Computed values

| compound | space group | system | observed | functional | remark | result |
|---|---|---|---|---|---|---|
| orthorhombic Mn₅Rh | Cmmm | - | - | PBEsol+DMFT | - | calculated band gap 0.0 eV |
| (10-1) monoclinic ordered NiGe₀.₇₅Si₀.₂₅ surface | Pm | terminated by Ge over Si | - | DFT (r2SCAN) | - | WF 5.0 eV |
| triclinic Cd₂HgS₂Se | P1 | - | - | DFT (r2SCAN) | - | lowest zone-centre optic mode frequency (negative when imaginary) 26.23 cm-1 |
| orthorhombic Y₂Zr₂₄O₅₁ | Pmm2 | - | - | DFT (r2SCAN) | - | distance between the nearest yttrium and oxygen atoms 2.07 Å; distance between the nearest zirconium and oxygen atoms 2.07 Å |
| triclinic EuV₂O₂F₈ | P-1 | - | - | hybrid DFT (HSE06) | - | calculated minimum direct band gap 0.17 eV |
| monoclinic NaCu₂(SeO₄)₂(OH)₂ | C2/m | - | - | hybrid DFT (HSE06) | - | largest absolute integrated magnetization in any Cu atomic sphere 0.76 μB |
| (010) orthorhombic CsCNSe surface | Pnma | 6.3 Å slab | - | DFT (r2SCAN) | - | surface formation energy 0.1 J m⁻² |
| monoclinic NdEr₃S₆ | P2₁/m | S-site N (N_S), Wyckoff position 2e at (0.39, 0.25, 0.56) | - | r2SCAN with HSE06 band edges | further charges may be stable; 4f levels left out | ε(0/-) − E_v 0.21 eV; E_c − ε(0/-) 1.59 eV |
| PtTe | R-3m | -1.6% biaxial strain in the (0001) plane | - | optB88-vdW | - | near-Fermi-level density of states (DOS, window half-width ≈ 0.2 eV) 0.520 states/eV per atom; mean Fermi speed 7.000 10⁵ m/s; strain energy E_s 5.108 meV per atom; avg. in-plane stress (+ = tension) -2.183 GPa |
| hexagonal ScGa₃ | P6₃/mmc | - | - | DFT (r2SCAN) | - | plasma energy 4.76 eV; rms electron group velocity at E_F 6.98 ×10⁵ m/s; figure of merit ρ_0λ 15.9 ×10⁻¹⁶ Ω m²; min. plasma freq. 4.20 eV; Drude plasma energy (maximum over directions) 5.72 eV; product of resistivity and electron mean free path along the most favourable axis 11.1 ×10⁻¹⁶ Ω m² |
| perovskite-type NdRh₃B | - | - | volume 14.92 Å³/atom (diffraction) | DFT (r2SCAN) | - | cell volume per atom 15 Å^3/atom |
| monoclinic Mg₆Ga₂Al | C2/m | - | - | DFT (r2SCAN) | - | plasma energy 7.20 eV; rms electron group velocity at E_F 10.5 ×10⁵ m/s; figure of merit ρ_0λ 10.5 ×10⁻¹⁶ Ω m²; min. plasma freq. 6.93 eV; Drude plasma energy (maximum over directions) 7.69 eV; product of resistivity and electron mean free path along the most favourable axis 9.32 ×10⁻¹⁶ Ω m² |
| (10-10) beta-Ni(OH)₂ surface | - | terminated by OH over Ni, from the bulk band edges | - | hybrid DFT (HSE06) | - | surface EA 0.0 eV |
| cubic MgInF₆ | Fm-3m | - | - | DFT (r2SCAN) | metallic, and in good metals electrons carry most of the heat | bulk-to-shear modulus ratio 3.36; speed of longitudinal sound waves 5.62 km/s; transverse wave speed c_T 2.60 km/s; mean sound velocity v_m 2.92 km/s; Θ_D 343 K; minimal lattice thermal conductivity (k_min) 0.93 W/m-K |
| orthorhombic VNiIrPt | Pmmm | - | - | DFT (r2SCAN) | - | lowest zone-centre optic mode frequency (negative when imaginary) 99.72 cm-1 |
| (101) orthorhombic GeTe surface | Pnma | terminated by Ge over Ge, from the bulk band edges | GeTe (R3m): surface electron affinity 4.2 eV (2e+20 carriers per cm³, from Al-Al2O3-GeTe junction, tunnelling) | hybrid DFT (HSE06) | - | surface EA 4.1 eV |